Computed values

With r2SCAN, we obtain for orthorhombic Mo-Cu-Al compound Mo₃CuAl₂ (Amm2, No. 38) (remark: doubtful: it relaxed to a cell whose proportions differ from the given one's by over 8%) a cell volume per atom of 14.7 Å³ per atom.
With r2SCAN+D3(BJ), we obtain for LaH2Br (R-3m) (at 6 GPa) a cell volume per atom of 16.5 Å³ per atom.
With PBEsol, we obtain for Ti5CrMn6 (Immm) a cell volume per atom of 12.3 Å³ per atom.
Calculations on orthorhombic Sc₆InN₇ (scandium indium nitride) (Immm, No. 71) with HISS yield a cell volume per atom of 11.4 Å³ per atom.
Calculations on RbAuSeSO8 (P1) with mBEEF yield a cell volume per atom of 16.0 Å³ per atom.
With r2SCAN, we obtain for tetragonal Al₂ZnGeN₄ (I-42m, No. 121) a cell volume per atom of 10.9 Å³ per atom.
Calculations on orthorhombic ordered Cd₀.₂₅Hg₀.₇₅Te (Pmm2, No. 25) with SCAN yield a cell volume per atom of 34.3 Å³ per atom.
Calculations on MgS2 (Pa-3) with r2SCAN yield a cell volume per atom of 19.0 Å³ per atom.
With r2SCAN, we obtain for orthorhombic Sr₂Pt₈As (strontium platinum arsenide) (Amm2, No. 38) a cell volume per atom of 19.1 Å³ per atom.
Calculations on PbSnBr4 (P2/m) with r2SCAN+rVV10 yield a cell volume per atom of 34.4 Å³ per atom.
Calculations on cubic Ag-Hf-In compound Ag₂HfIn (Fm-3m, No. 225) with r2SCAN yield a cell volume per atom of 19.0 Å³ per atom.
Experimentally, GeS (Pnma) has a volume of 20.48 Å³/atom (diffraction). With r2SCAN+rVV10, we obtain for orthorhombic GeS a cell volume per atom of 21.0 Å³ per atom.
With r2SCAN+rVV10, we obtain for cubic ordered In₀.₈₇₅Ga₀.₁₂₅As (F-43m, No. 216) a cell volume per atom of 27.4 Å³ per atom.
Calculations on cubic Ni₃PdO (nickel palladium oxide) (Pm-3m, No. 221) with r2SCAN yield a cell volume per atom of 11.1 Å³ per atom.
With PBEsol, we obtain for monoclinic ordered CaSn₀.₅Ge₀.₅S₂ (P2/m, No. 10) a cell volume per atom of 22.3 Å³ per atom.
Calculations on triclinic C₂₃H₁₁F₅Se₂S₂ (P-1, No. 2) with HSE06+D3(BJ) yield a cell volume per atom of 11.9 Å³ per atom.
With r2SCAN+rVV10, we obtain for tetragonal BaNbAs (barium niobium arsenide) (P4/nmm, No. 129) a cell volume per atom of 30.1 Å³ per atom.
Calculations on monoclinic HgSbP (C2, No. 5) with r2SCAN+rVV10 yield a cell volume per atom of 26.1 Å³ per atom.
Calculations on tetragonal ordered Pd₂Ge₀.₅Si₀.₅ (P4/mmm, No. 123) with HISS yield a cell volume per atom of 15.7 Å³ per atom.
In experiments on MoPbO4 (I41/a), the volume is 14.88 Å³/atom (diffraction). Calculations on wulfenite (MoPbO₄) (I4₁/a, No. 88) with LDA yield a cell volume per atom of 14.1 Å³ per atom.
Calculations on tetragonal CoCrWO₆ (cobalt chromium tungsten oxide) (P4₂nm, No. 102) with r2SCAN+U yield a cell volume per atom of 10.0 Å³ per atom.
Experiment gives ZrS (P4/nmm) a volume of 19.88 Å³/atom (diffraction). Calculations on WC-type ZrS with OFR2 yield a cell volume per atom of 17.6 Å³ per atom.
With r2SCAN, we obtain for Mn2Ru4GaGe (R-3m) a cell volume per atom of 13.3 Å³ per atom.
Calculations on Ag3Au(SO4)Te (P213) with r2SCAN yield a cell volume per atom of 16.7 Å³ per atom.
With PET-OMat-S (machine-learned potential), we obtain for CoAlGe (P4/nmm) a cell volume per atom of 14.3 Å³ per atom.
Calculations on monoclinic Ba₂CaTc₂N₆ (barium calcium technetium nitride) (C2/m, No. 12) with r2SCAN yield a cell volume per atom of 18.2 Å³ per atom.
Experimentally, C5H7N11O6 (P-1) has a volume of 9.97 Å³/atom (150 K, diffraction). Calculations on triclinic C₅H₇N₁₁O₆ (P-1, No. 2) with r2SCAN+rVV10 yield a cell volume per atom of 9.5 Å³ per atom.
Calculations on orthorhombic Ti₅VN₃ (titanium vanadium nitride) (Cmmm, No. 65) with r2SCAN yield a cell volume per atom of 12.0 Å³ per atom.
With r2SCAN+rVV10, we obtain for rhombohedral TlPrTe₂ (thallium praseodymium telluride) (R-3m, No. 166) a cell volume per atom of 36.4 Å³ per atom.
Calculations on a statistically disordered mixed crystal of Ba₂Sn₀.₆₁₁Zr₀.₃₈₉O₄ (I4/mmm, No. 139) with r2SCAN yield a cell volume per atom of 16.6 Å³ per atom.
With r2SCAN, we obtain for orthorhombic Y-Ru-In compound Y₆RuIn₂ (Pmm2, No. 25) a cell volume per atom of 27.9 Å³ per atom.
Calculations on orthorhombic Nb-Ni-Pd compound Nb₂Ni₅Pd₅ (Pmmm, No. 47) with PBEsol yield a cell volume per atom of 13.2 Å³ per atom.